formula & space group & system & functional & remark & result & observed \\
\hline
LiTlZn$_2$O$_4$ & I-42m, no. 121 & - & DFT-r2SCAN & - & shear modulus 28 GPa; Young's modulus 78 GPa & - \\
V & Im-3m & at 8 GPa & DFT-PBEsol & - & cell volume per atom 12 Å3/atom & V (Im-3m) at ambient pressure: volume = 13.86 Å³/atom (diffraction) \\
cesium hexachloroniobate(V) & R-3, no. 148 & - & r2SCAN+rVV10 & - & E$_{form}$ -1.9 eV/atom & - \\
La$_3$Mn$_2$As$_2$F$_7$ & Imm2, no. 44 & - & r2SCAN+U & - & D$_{calc}$ 5.15 g cm⁻³; E$_{hull}$ (compound itself excluded from the hull) 9 meV per atom & - \\
K$_2$MnBr$_6$ & Fm-3m, no. 225 & - & r2SCAN+U & - & D$_{calc}$ 3.70 g cm⁻³; E$_{hull}$ (compound itself excluded from the hull) 50 meV per atom & - \\
MgPt2Ga & P4/mmm & - & DFT-r2SCAN & - & D$_{calc}$ 13.28 g cm⁻³; E$_{coh}$ 4.75 eV/atom; DOS(E$_F$) 0.242 per eV per atom & - \\
Pb$_3$Cd$_4$Te$_2$I$_{10}$ & P-3m1, no. 164 & - & r2SCAN+rVV10 & - & E$_{form}$ -0.6 eV/atom & - \\
B1 magnesium sulfide & - & - & PBEsol on HSE06 bands with spin–orbit coupling & - & electron mobility (directional average, 300 K) 138.4 cm²/Vs; μ$_e$ along the stress axis at room temperature 138.4 cm²/Vs; electron mobility μ$_e$ at room temperature averaged over directions normal to the stress axis 138.4 cm²/Vs & - \\
FeCo$_4$ & C2/m, no. 12 & (1 0 0)-oriented surface, thickness t = 7.1 Å & DFT-PBEsol & - & surface energy σ 2.9 J/m2 & - \\
La$_2$YAl$_3$O$_9$ & P-3m1, no. 164 & -0.8% [11-20] uniaxial strain & DFT-r2SCAN & - & cell volume per atom 11 Å3/atom & - \\
AlN: AlN with 1 Ge added, and 1 Al and 2 N removed, in charge state −1, structure 6c3cfd & - & - & DFT-r2SCAN & - & E − E$_{start}$ -1.72 eV & - \\
niobium diboride & R-3m, no. 166 & - & r2SCAN, Reuss's bound at 300 K & - & r2SCAN Reuss-averaged bulk modulus at room temperature 273 GPa & - \\
Y$_2$CF$_2$ & P-3m1, no. 164 & - & DFT-r2SCAN & - & magnetic moment 0.0 μB per atom & - \\
Hf$_3$ZrO$_8$ & I-42m, no. 121 & neutral Zr-on-Hf antisite defect (site 1 of 2), 24-atom supercell, referenced to the pure elements & MACE-MPA-0 (machine-learned potential) & - & defect formation energy 0.6 eV & - \\
RbLiCl2 & I4/mcm & - & r2SCAN+rVV10 & - & D$_{calc}$ 2.77 g cm⁻³; E$_{coh}$ 3.43 eV/atom & - \\
Th$_3$RuPt$_2$Al$_3$ & P-62m, no. 189 & - & DFT-r2SCAN & - & cell volume per atom 21 Å3/atom & - \\
NaY$_2$ScS$_4$ & C2/m, no. 12 & (0 1 0)-oriented surface, thickness t = 5.8 Å & vdW-DF-cx & - & electronic density of states near the Fermi level (within about 0.2 eV) 0.470 states/eV per atom & - \\
WZ indium arsenide & - & (11-20) biaxial strain, ε$_∥$ = +1%, ε$_⊥$ = 0 & DFT (LDA) & without LO-TO splitting & top zone-centre optical mode 215 cm^-1 & InAs (P63mc): highest zone-centre phonon = 217.2 cm⁻¹ (nanostructure, 78 K, Raman scattering) \\
AlBNP & P3m1, no. 156 & (0001) in-plane biaxial strain of +2.4% & HSE06@PBE & - & theoretical band gap 2.0 eV & - \\
α-tantalum & - & (001) in-plane biaxial strain of -1.5% & DFT-r2SCAN & - & cell volume per atom 18 Å3/atom & unstrained Ta (Im-3m): volume = 18.06 Å³/atom (diffraction) \\
WSi$_2$N$_4$ & P6$_3$/mmc, no. 194 & - & DFT-r2SCAN & - & cell volume per atom 10 Å3/atom & - \\
BaAu$_2$Se$_2$ & C2/c, no. 15 & - & DFT-HSE06 & - & theoretical band gap 2.3 eV & - \\
CaSiN2 & I-42d & - & G0W0@r2SCAN, before the exciton & - & one-shot GW bandgap before subtracting the exciton binding energy 6.15 eV & - \\
Fe2P-type palladium silicide & - & - & DFT-r2SCAN & - & D$_{calc}$ 9.45 g cm⁻³; E$_{hull}$ (compound itself excluded from the hull) -102 meV per atom; E$_{coh}$ 4.97 eV/atom; DOS(E$_F$) 0.19 per eV per atom & density = 9.589 g/cm³ (Fe2P type, X-ray density) \\
lithium gallium telluride & P4$_1$2$_1$2, no. 92 & - & DFT-HSE06 & - & theoretical E$_g$ (direct) 2.48 eV & LiGaTe2 (I-42d): band gap = 2.41 eV \\
BN & F-43m & -1.5% biaxial strain in the (001) plane & PBE+D3(BJ) & - & E$_{strain}$ 7.828 meV per atom; ⟨σ$_∥$⟩ (tension positive) -14.15 GPa & - \\
Sr4CaO5 & R-3m & - & DFT-HSE06 & - & theoretical E$_g$ (direct) 4.99 eV; D$_{calc}$ 4.76 g cm⁻³; E$_{hull}$ (compound itself excluded from the hull) 17 meV per atom & - \\
UNi$_2$B$_2$C & I4/mmm, no. 139 & - & DFT-r2SCAN & - & magnetic moment 0.0 μB per atom & - \\
Al$_2$AsP & R-3m, no. 166 & - & DFT (LDA) & - & second-order elastic constant C$_{13}$ 74.64 GPa; second-order elastic constant C$_{33}$ 153.1 GPa; second-order elastic constant C$_{44}$ 59.47 GPa; Hill-averaged Poisson ratio 0.289; longitudinal sound speed in the polycrystalline material 6.491 km s⁻¹; v$_t$ (polycrystal) 3.535 km s⁻¹ & - \\
LiAc2TaO6 & R-3 & - & DFT-r2SCAN & - & E$_{form}$ -3.4 eV/atom & - \\
LaFe4Al3O12 & P1 & - & r2SCAN+U & - & maximum local magnetic moment 3.96 Bohr magnetons; μ_0M_s 0.59 T; FM stabilisation energy against the most favourable competing order -43 meV per magnetic atom & - \\
Ca$_2$BiF$_7$ & Imm2, no. 44 & - & DFT-HSE06 & - & cell volume per atom 13 Å3/atom & - \\